HSE06 run on Ag₄Au(110) surface [I4/mmm], 8.1 Å film finished: theoretical band gap = 0.00 eV
r2SCAN run on MgHgSe2 [I-42d] finished: theoretical band gap = 1.21 eV
HSE06 run on BaF₈Mo₂(010) surface [Immm], 8.3 Å film (remark: not the ground state) finished: theoretical band gap = 3.47 eV
HSE06 run on FrIO₈P₂ [C2/m] finished: theoretical band gap = 3.63 eV
HSE06+D3 run on LaFAt2 [R3m] finished: theoretical band gap = 3.13 eV
r2SCAN run on GeSe₄Y₅ [I4/m] finished: theoretical band gap = 0.00 eV
QSGW run on rocksalt strontium selenide, on the r2SCAN+rVV10 structure finished: theoretical band gap = 4.61 eV; vs experimental value: band gap 3.81 eV (single crystal, optical spectra)
HSE06 run on lithium nitrate [R32] finished: theoretical band gap = 4.90 eV
GW (G0W0 from r²SCAN) run on LiNbO3-type FeO₃Sc finished: theoretical band gap = 3.22 eV
HSE06 run on BrClHSc [P-6m2] finished: theoretical band gap = 3.66 eV
HSE12s run on In₃Pt₂ [P-3m1] finished: theoretical band gap = 0.00 eV
r²SCAN+rVV10 run on Pb₆S₅ [C2/m] finished: theoretical band gap = 0.00 eV